Calculated properties

r2SCAN+rVV10 run on C12H16N2 [P21/c] finished: calculated least direct gap = 5.85 eV
r²SCAN run on LiO [P42/mnm] (remark: without LO-TO splitting) finished: highest zone-center phonon frequency = 876 cm⁻¹ [expt.: LiO (P63/mmc): highest zone-centre phonon = 790 cm⁻¹ (powder, Raman)]
GGA-PBEsol run on Gd2Ni8SiGe [Immm, no. 71] finished: density = 9.117 g/cm³, mean distance to the nearest neighbour = 2.432 Å, lattice constant a = 5.001 Å, lattice constant b = 7.874 Å, lattice constant c = 8.184 Å, mean distance from Si to its 8 nearest neighbours = 2.363 Å
PBEsol+DMFT at 600 K with a fixed double counting run on CoNi2Zn [Fm-3m], double counting: fixed, kelvin: 600 finished: magnetic ions' share of the states at the poorer edge of the gap by DMFT, taken as 0 if there is no gap or a wide band sets it = 0.00 %, mean lasting moment of the Co atoms by DMFT = 1.70 μB